tungsten trioxide (space group P212121) was studied in r2SCAN, where its static dielectric constant equals 34.8. In the lab, WO3 (P21/c) shows a static permittivity of 300.
RbAlBiH (space group P3m1) was studied in SG4 (remark: doubtful), where its static dielectric constant equals 14.9.
CrO8Sr4Ta (space group Cmmm) was studied in r²SCAN+U and HSE06, where its static dielectric constant equals 18.1.
Within PBEsol, CsI2Li (space group P4/nmm) (uniaxially strained by -1.5% along [001]) is found to have a static dielectric constant of 8.0.
scheelite-type PbWO4 (space group I41/a) (started as C2/c) was studied in r2SCAN, where its static dielectric constant equals 23.9. Experimentally, it has a static permittivity of 21.4 (ceramic, microwave frequency).
Within PBEsol, Se2Te3Zn5 (space group R3m) (remark: doubtful) is found to have a static dielectric constant of 11.5.
rock-salt magnesium selenide (space group Fm-3m) was studied in r²SCAN+D4, where its static dielectric constant equals 16.3.
low-barium disilicate was studied in r2SCAN, where its static dielectric constant equals 7.5. Experimentally, it has a static permittivity of 6.7 (polycrystal, 92% dense, Hakki-Coleman resonator).
F6NaRb2Rh (space group Fm-3m) was studied in r2SCAN, where its static dielectric constant equals 5.6.
Within r²SCAN and HSE06, CuGdO2 (space group R-3m) is found to have a static dielectric constant of 10.9.
bixbyite indium oxide was studied in r2SCAN, where its static dielectric constant equals 10.5.
Within r2SCAN, Ga2Na2OSe3 (space group C2) is found to have a static dielectric constant of 10.0.
nalipoite (Li2NaO4P) was studied in r2SCAN, where its static dielectric constant equals 6.2.
F4La3O4Y (space group I4mm) was studied in PBEsol, where its static dielectric constant equals 15.1.
Within r2SCAN, KLi4NbO5 (space group P-1) is found to have a static dielectric constant of 11.5.
Within r2SCAN, CaZn2Si4As6 (space group P3) is found to have a static dielectric constant of 16.1.
CrFeO4Zn (space group Imma) was studied in r²SCAN+U and HSE06, where its static dielectric constant equals 12.1.
NaO6ScTi2 (space group R3) was studied in PBE0, where its static dielectric constant equals 22.6.
Within r²SCAN+D3(BJ)-ATM, GeLaO6Ta (space group P-31c) is found to have a static dielectric constant of 22.3.
barium hexafluorotitanate (space group R-3m) was studied in PBEsol, where its static dielectric constant equals 13.0.
perovskite copper selenite (space group Pnma) was studied in r²SCAN and HSE06, where its static dielectric constant equals 9.9.
Within r²SCAN and r²SCAN+rVV10, CaLaPS (space group R3m) is found to have a static dielectric constant of 19.1.
Within PBEsol, SrPbF6 (space group Fm-3m) (on the lattice of SrThF6) is found to have a static dielectric constant of 6.2.
Ba3IrO6 (space group C2/m) was studied in PBEsol+U, where its static dielectric constant equals 22.5.
HgSe4Zn3 (space group P-43m) was studied in PBEsol (remark: doubtful: two programs disagree under PBEsol), where its static dielectric constant equals 13.4.
Within r2SCAN, BiTaO4 (space group P-1) is found to have a static dielectric constant of 52.5. As measured, BiTaO4 (phase not stated) has a static permittivity of 43.5 (ceramic, microwave frequency).
cubic spinel cadmium chromite was studied in r²SCAN+U and HSE06, where its static dielectric constant equals 9.9.
Within PBEsol, RbSbTe2 (space group R-3m) (remark: doubtful) is found to have a static dielectric constant of 34.4.
CaLa4Cu6S10 (space group P-1) was studied in r2SCAN, where its static dielectric constant equals 17.7.
Mg2Pd3O8 (space group C2/m) was studied in r2SCAN, where its static dielectric constant equals 10.7.
BiLu2O6Sb (space group R3) (+1% equibiaxial strain in (0001)) was studied in PBEsol, where its static dielectric constant equals 14.3.
C6MgN6Na4S6 (space group P-31c) was studied in r2SCAN, where its static dielectric constant equals 5.4.